Nb₁₄MoSn [P4/mmm] by DFT (r2SCAN) -> states at Fermi level with spin-orbit coupling 1.12 per eV per atom
Tl₂HgI₂F₂ [C2/m] by r²SCAN+rVV10 shifted to the HSE06 gap -> calculated onset above band gap 0.44 eV, onset of direct absorption at 10 per μm 3.36 eV, direct absorption at 589 nm 0.00 per μm, efficiency of an ideal solar cell 0.5 μm thick by direct absorption 4.5 %
Sb(SeO3)F [P21/m] by r²SCAN+rVV10 -> energy above hull 45 meV/atom, cohesive energy 3.84 eV/atom, density 4.56 g/cm³, formation energy with spin-orbit coupling -1.343 eV/atom
2H-niobium(IV) telluride [P6₃/mmc] by HSE06+D3(BJ) -> volume 24 Å³ per atom [lab value: NbTe2 (C2/m): volume 26.20 Å³/atom (diffraction)]
BaLaCuS3 [Pnma], electrons by r²SCAN with spin–orbit coupling -> highest power factor over relaxation time (300 K) 4.8 ×10¹⁰ W/(m K² s), highest power factor over relaxation time (600 K) 12 ×10¹⁰ W/(m K² s), highest power factor over relaxation time (900 K) 18 ×10¹⁰ W/(m K² s)
C14H18N4O4S2 [P-1] by r²SCAN+rVV10 -> mean Bader charge (C) 0.18 e, mean Bader charge (H) 0.15 e, mean Bader charge (O) -1.05 e, mean Bader charge (N) -0.90 e, mean Bader charge (S) 1.24 e
rhombohedral diantimony tritelluride [R3̄m] by r²SCAN+rVV10 -> density 6.30 g/cm³, energy above competing phases -36 meV/atom, cohesive energy 2.73 eV/atom [lab value: density 6.5 g/cm³ (300 K), cohesive energy 2.53 eV per atom (heats of formation)]
Ca₂PbSiN₄ [I4̄2m] by DFT (r2SCAN) -> net magnetic moment 0.0 μB per atom